formula; space group; system; functional; result; expt.
Ga4Al2AsSb5; C2; +1% biaxial strain in the (001) plane, other dimensions held; HSE06 hybrid DFT; "theoretical E_g^dir 0.969 eV; hole conductivity effective mass (directional harmonic mean) 0.127 m₀; strain energy E_s 2.157 meV per atom; average in-plane stress (tensile positive) 1.319 GPa"; -
AgAlSe2O8; C2/m; under 2 GPa pressure; sX-LDA; theoretical E_g^dir 4.687 eV; -
CuCd2GaTe4; I-42m; -; r2SCAN0; theoretical E_g^dir 2.104 eV; -
InGa6As5P2; Imm2; -; r2SCAN meta-GGA; theoretical E_g^dir 0.963 eV; -
Rb2GeBr2I2; I4/mmm; +1% (001) biaxial strain; HSE06 hybrid DFT; "theoretical E_g^dir 1.831 eV; hole conductivity effective mass (directional harmonic mean) 0.228 m₀; strain energy E_s 1.009 meV per atom; average in-plane stress (tensile positive) 0.384 GPa"; -
CCl3F3Ge; C2/m; -; r2SCAN+D3(BJ); theoretical E_g^dir 5.247 eV; -
lanthanum hafnate (La2Hf2O7); C2/m; in the La2Ti2O7 lattice; GW (G0W0@r2SCAN); theoretical E_g^dir 5.388 eV; -
CsHF; C2/m; under 4.5 GPa pressure; SOGGA; theoretical E_g^dir 5.517 eV; -
CdBiO2I; I4mm; -; DSH; "theoretical E_g^dir 3.023 eV; median optical transition energy 6.585 eV"; CdBiO2I (alloy, I4/mmm): band gap = 2.52 eV (nanostructure, optical absorption edge)
Cd3Ga3Sb3SeS2; Cm; -; HSE06 hybrid DFT; theoretical E_g^dir 0.874 eV; -
2H-YCuO2; P63/mmc; -; HSE06 hybrid DFT; theoretical E_g^dir 4.058 eV; -
CsKRb2Li4Te4; I4mm; +0.75% (001) biaxial strain; DFT (PBEsol); theoretical E_g^dir 2.355 eV; -
Ag3NbSe4; P-43m; -; optB88-vdW; theoretical E_g^dir 1.688 eV; -
pseudowollastonite-type strontium metasilicate; -; +0.8% (100) biaxial strain; HSE06 hybrid DFT; "theoretical E_g^dir 6.421 eV; strain energy E_s 0.915 meV per atom; average in-plane stress (tensile positive) 1.210 GPa"; -
4H-gallium selenide; -; -; GW (G0W0@PBEsol); theoretical E_g^dir 1.885 eV; GaSe (P63mc): band gap = 3.5 eV (film, 1 layer, 77 K, scanning tunnelling spectroscopy)
RbIBr; Cm; -; MS1; theoretical E_g^dir 1.617 eV; -